## scandium pyrogermanate [No. 227], gap: G0W0
G0W0 from r2SCAN results
calculated minimum direct G0W0 band gap without excitonic effects: 6.57 eV

## Hf-Rh-Al compound Hf₂RhAl₃ [No. 166], V_Al×, periodic cell with 24 atoms
HISS results
density of states within about 0.4 eV of the Fermi energy: 0.514 states/eV per atom

## barium strontium technetium oxide Ba₂SrTcO₆ [No. 14]
DFT (r2SCAN) results
magnitude of the Sr quadrupole coupling constant: 19.9 MHz
highest-frequency Sr NQR line: 3.28 MHz
V_zz at the Tc nucleus: 11.1 ×10²¹ V/m²
technetium electric field gradient (EFG) asymmetry parameter: 0.38
magnitude of the Tc quadrupole coupling constant: 34.7 MHz
highest-frequency Tc NQR line: 5.71 MHz

## LaAu2Ge2 [P4/nmm], neutral O interstitial, 40-atom cell, from the pure elements
hybrid DFT (HSE06) results
remark: doubtful: it includes the strain energy of another functional's geometry
energy of formation: -1.8 eV

## Fe(N2H5)2(SO4)2 [P-1]
r2SCAN+U+rVV10 results
C45: 1.7 GPa
C46: 4.0 GPa
C56: 3.7 GPa

## rock-salt LaAs [Fm-3m]
r2SCAN+rVV10 results
reflectivity for light of wavelength 450 nm: 32 %
reflectivity for light of wavelength 550 nm: 31 %
reflectivity for light of wavelength 633 nm: 34 %
reflectivity for light of wavelength 650 nm: 35 %

## Cs3VO2S2 [Imm2]
DSH results
calculated lowest direct bandgap: 5.092 eV

## Cu6SnWS8 [F-43m], interstitial H, in the growth that favours it most
r2SCAN with HSE06 band edges results
defect formation energy of the +1 charge state for E_F at the valence band edge: 0.75 eV
defect formation energy of the 0 charge state for E_F at the valence band edge: 2.22 eV
defect formation energy of the -1 charge state for E_F at the valence band edge: 3.20 eV

## beta-ZrSi [Cmcm]
DFT (r2SCAN) results
V/N: 18 A^3/atom
observed: volume 17.49 Å³/atom (diffraction)

## sodium plutonium bromide NaPu₄Br₁₀ [No. 87]
r2SCAN+U results
V_zz at the Na nucleus: -0.04 ×10²¹ V/m²

## Y₂BiSbS₆ [No. 6]
PET-OMAD-S (machine-learned potential) results
Debye temperature Θ_D from the average sound velocity: 281.6 K

## francium osmium fluoride Fr₂OsF₆ [No. 164]
DFT (r2SCAN) results
energy above the hull (EAH): 0.0 meV per atom
calculated density: 6.94 g cm⁻³
formation enthalpy with spin-orbit coupling: -2.510 eV/atom

## lead hafnium titanium oxide Pb₄Hf₃TiO₁₂ [No. 7]
DFT (r2SCAN) results
net magnetic moment μ: 0.0 μ_B/atom

## K2BrI [P4/mmm]
DFT (PBEsol) results
m_e*: 0.35 m0

## Mn2FeWO6 [P1], at 300 K
r2SCAN+U results
phonon frequency below which 50% of the heat is carried: 48 cm^-1
phonon frequency below which 90% of the heat is carried: 160 cm^-1

## LiBa8Mg2MnMo4O24 [I4/mmm]
r2SCAN+U results
remark: the magnetic order is undecided
net magnetic moment μ: 0.1 μ_B/atom

## Sn-Bi compound Sn₄Bi₃ [No. 220], (321) surface
r2SCAN+rVV10 results
remark: perhaps lowered by a distortion
surface energy σ: 0.5 J/m2

## PZT 25/75 [No. 107], Cr_Zr
r2SCAN with HSE06 band edges results
(1+/2+) double donor level above the valence band: 0.36 eV
(1+/2+) double donor level below the conduction band: 2.97 eV
(0/1+) donor level above the valence band: 0.94 eV
(0/1+) donor level below the conduction band: 2.39 eV
(1-/0) acceptor level above the valence band: 1.19 eV
(1-/0) acceptor level below the conduction band: 2.14 eV

## cadmium mercury selenide Cd₂HgSe₃ [No. 146], Mg_Cd (site 2 of 2), site fraction 1/8
hybrid DFT (HSE06) results
substitution energy E_sub: -1.3 eV

## barium rhodium silicide BaRh₆Si₄ [No. 187]
DFT (r2SCAN) results
ε_2^inter(3 eV): 13
ε_2^inter(5 eV): 8.2

## IrCu2Al3 [Cmmm]
r2SCAN+rVV10 results
formation enthalpy: -0.5 eV/atom

## Sc₃O₂N(001) slab [No. 71]
DFT (r2SCAN) results
electron work function: 3.2 eV

## barium gallium tantalum oxide Ba₂GaTaO₆ [No. 225]
LC-ωPBE results
calculated lowest direct bandgap: 11.09 eV

## Sc₂GeSe [No. 123], temperature: 300
r2SCAN+rVV10 results
remark: without scattering by electrons; metallic, and in good metals electrons carry most of the heat; the lattice part leaves out scattering by electrons, so may be too high
r2SCAN Boltzmann-transport lattice thermal conductivity κ_l along the best-conducting direction at 300 K: 35.69 W m⁻¹ K⁻¹
Tr(κ_L)/3 of the isotopically pure material at 300 K (BTE, r2SCAN functional): 38.70 W m⁻¹ K⁻¹
r2SCAN phonon thermal conductivity in the a direction at 300 K from Boltzmann transport theory: 32.89 W m⁻¹ K⁻¹
phonon thermal conductivity along b at 300 K from r²SCAN Boltzmann transport calculations: 32.89 W m⁻¹ K⁻¹
c-axis lattice thermal conductivity at 300 K from the Boltzmann transport equation with r2SCAN: 35.69 W m⁻¹ K⁻¹